According to DFT (r2SCAN), Mg2TaO4 in P1 (no spin) has an average volume per atom of 11 Å³/atom.
At the DFT (r2SCAN) level, TaZn2Al in P4/mmm shows an average volume per atom of 15 Å³/atom.
At the r2SCAN+rVV10 level, PbSn3Se4 in P2_1/m shows an average volume per atom of 28 Å³/atom.
According to r2SCAN+rVV10, Na2TlLaCl6 in R3 has an average volume per atom of 29 Å³/atom.
According to DFT-PBEsol, Nb3Rh in Pm-3n (ε_[110] = -0.5%, uniaxial) has an average volume per atom of 17 Å³/atom. Measurements on unstrained Nb3Rh (Pm-3n) find a volume of 16.73 Å³/atom (diffraction).
According to DFT (r2SCAN), BiScO3 in C2/c has an average volume per atom of 14 Å³/atom. Experiment gives BiScO3 (C2) a volume of 13.73 Å³/atom (diffraction).
At the DFT (r2SCAN) level, Y3Al3V2O12 in Ia-3d shows an average volume per atom of 11 Å³/atom.
According to DFT-PBEsol, YNiGe in P6_3/mmc has an average volume per atom of 18 Å³/atom.
At the SevenNet-l3i5 (machine-learned potential) level, Mn6CoAl in P4/mmm shows an average volume per atom of 11 Å³/atom.
At the DFT (r2SCAN) level, Li2GeS3 in Cmc2_1 shows an average volume per atom of 20 Å³/atom.
According to rVV10, Ge3La2S6 in R3m has an average volume per atom of 25 Å³/atom.
According to MACE-MPA-0 (machine-learned potential), WC in F-43m has an average volume per atom of 13 Å³/atom. When WC (P-6m2) is measured, the volume is 10.38 Å³/atom (300 K, diffraction).